La3ONS2 (#12), electrons as charge carriers
functional: HSE06 + SOC
thermopower S with 1e+18 carriers/cm³ at 900 K: -683 μV K⁻¹
thermopower S with 1e+19 carriers/cm³ at 900 K: -485 μV K⁻¹
thermopower S with 1e+20 carriers/cm³ at 900 K: -290 μV K⁻¹
thermopower S with 1e+21 carriers/cm³ at 900 K: -121 μV K⁻¹

Pd2Si (#225)
functional: r²SCAN
volume: 15.4 A^3/atom
observed: Pd2Si (P-62m): volume = 13.94 Å³/atom (diffraction)

Mn7InN2 (P4/mmm)
functional: r²SCAN
local magnetic moment on In: -0.04 Bohr magnetons
local magnetic moment on N: -0.04 Bohr magnetons

InGeNbO6 (P42nm), at 600 K
functional: r²SCAN
lattice thermal conductivity along the a axis within a single 100 nm grain: 4.5 W/(m K)
b-axis κph within one 100 nm crystallite: 4.5 W/(m K)
lattice contribution to the thermal conductivity along c within one grain of size 100 nm: 4.2 W/(m K)

Li4Be3(PO4)3Cl (#218)
functional: r²SCAN
max. EO coefficient rij: 0.38 pm/V
max. electro-optic FOM (n³r): 1.43 pm/V
highest n³r normalized by the relative permittivity in the field direction: 0.29 pm/V
n: 1.553

ScHf2TiN4 (#10)
functional: r²SCAN
bulk modulus: 235 GPa

Ag3SbF8 (#21)
functional: HSE
calculated minimum direct band gap: 2.96 eV
calculated Eg^SOC: 2.90 eV
calculated Eg^dir (with SOC): 2.91 eV

Pr4O3Br4 (#25)
functional: r²SCAN
remark: 4f levels left out
energy above hull (E_hull): 0.0 meV/atom
mass density: 6.04 g/cm3

BaYCuS3(130) slab (#63)
functional: r2SCAN+rVV10
surface semilocal EA: 2.70 eV
surface ionization potential (semilocal DFT): 4.07 eV

C12H14CuO7P2 (#15)
functional: r2SCAN+rVV10
minimum H–O interatomic distance: 0.99 Å
minimum H–C interatomic distance: 1.08 Å
nearest-neighbour spacing d(C–C): 1.39 Å
minimum P–O interatomic distance: 1.52 Å
minimum Cu–O interatomic distance: 1.91 Å

Mg2MnWN4 (P21)
functional: r²SCAN
volume: 12.9 A^3/atom

Cs2PdI4 (#123), interstitial H atom (H(i))
functional: the study of a defect (r2SCAN+rVV10, against HSE06's band edges)
ΔHf of the defect at EF = E_VBM + Eg/2 in its most favorable growth limit: 1.54 eV